Values from experiment

According to lab measurements, Y2Ni17 (P63/mmc, Z = 2) has a unit cell volume of 480.5 Å³. According to lab measurements, NiP (Pbca, 16 atoms per cell, diffraction) has a unit cell volume of 203.5 Å³. In the laboratory, USiO4 (I41/amd, Z = 4, 295 K, synchrotron powder XRD) shows a unit cell volume of 306.4 Å³. In the laboratory, AgBiTe2 (P-3m1, 12 atoms per cell, diffraction) shows a unit cell volume of 358.7 Å³. According to lab measurements, TaCoB (P-62m, 9 atoms per cell, powder, X-ray diffraction) has a unit cell volume of 98.75 Å³. According to lab measurements, Fe4ScP2 (Fe4ZrSi2 type, P42/mnm, Z = 2) has a unit cell volume of 175.6 Å³. In the laboratory, BaTiO3 (Amm2, 10 atoms per cell, diffraction) shows a unit cell volume of 128.7 Å³. In the laboratory, SrAg5 (alloy, P6/mmm, 6 atoms per cell) shows a unit cell volume of 127.8 Å³. According to lab measurements, Hf2Ni2Sn (P42/mnm, 20 atoms per cell, X-ray diffraction) has a unit cell volume of 334.2 Å³. In the laboratory, K3Na(SO4)2 (aphthitalite, P-3m1, 14 atoms per cell) shows a unit cell volume of 204.8 Å³. In the laboratory, SmSiRu (P4/nmm, Z = 2, diffraction) shows a unit cell volume of 117 Å³. According to lab measurements, CdBr2 (P63mc, Z = 2, single crystal, single-crystal X-ray diffraction) has a unit cell volume of 172.7 Å³. According to lab measurements, Sr2YTaO6 (P21/c, Z = 2, 293 K, diffraction) has a unit cell volume of 280.8 Å³. According to lab measurements, LiTaF6 (R-3, hexagonal axes, 24 atoms per cell, 299 K, synchrotron powder XRD) has a unit cell volume of 333.8 Å³. According to lab measurements, Na2FeP2H2O6 (Pnma, 52 atoms per cell, diffraction) has a unit cell volume of 606.8 Å³. According to lab measurements, H10C6O (P212121, 68 atoms per cell, 150 K, diffraction) has a unit cell volume of 574.6 Å³.